First-principles data

Compound, Space group, System, Theory, Result, experiment
Zr2Sn, I4/mmm, -, PET-OMat-S (machine-learned potential), lowest zone-center optical phonon frequency (negative if imaginary) 150.9 cm^-1, -
orthorhombic AgHfS4Y, Imma, -, PET-OMAD-S+D3(BJ) (machine-learned potential), lowest zone-center optical phonon frequency (negative if imaginary) 40.03 cm^-1, -
Au2AgSb2Sn, P-4m2, -, PBEsol, lowest zone-center optical phonon frequency (negative if imaginary) 27.88 cm^-1, -
orthorhombic AlSc2Zn, Pmma, -, PBEsol, lowest zone-center optical phonon frequency (negative if imaginary) 48.96 cm^-1; λ 0.303; electronic mean free path ℓ at 300 K 5.460 nm, -
monoclinic CdTe4V2, C2/m, -, PBEsol, lowest zone-center optical phonon frequency (negative if imaginary) 51.08 cm^-1, -
beta-germanium(IV) nitride, -, -, PBEsol, lowest zone-center optical phonon frequency (negative if imaginary) 104.9 cm^-1; mean clamped-ion dielectric constant 5.184; isotropically averaged refractive index n(λ → ∞) 2.277; optical birefringence (extraordinary minus ordinary) 0.026, Ge3N4 (Fd-3m): refractive index 2.4 (Brillouin scattering combined with laser ultrasonics)
rhombohedral NiSrZn2, R3m, lattice fixed to that of SrNiCu2, PBEsol, lowest zone-center optical phonon frequency (negative if imaginary) 84.42 cm^-1, -
rhombohedral CdHfN2, R-3m, -, SevenNet-l3i5 (machine-learned potential), lowest zone-center optical phonon frequency (negative if imaginary) 52.90 cm^-1, -
trigonal Al2In4PSb5, P3m1, +3% biaxial strain parallel to (0001), GAM, lowest zone-center optical phonon frequency (negative if imaginary) 20.10 cm^-1, -
rhombohedral CuInO6Sn2, R3, -, PBEsol, lowest zone-center optical phonon frequency (negative if imaginary) 86.80 cm^-1, -
Co5Ni3, Cmmm, -, MEAM (force field), lowest zone-center optical phonon frequency (negative if imaginary) 155.5 cm^-1, -
orthorhombic CaCdO2, Pnma, -, r2SCAN+D4, lowest zone-center optical phonon frequency (negative if imaginary) -36.30 cm^-1; mean clamped-ion dielectric constant 4.558; isotropically averaged refractive index n(λ → ∞) 2.135, -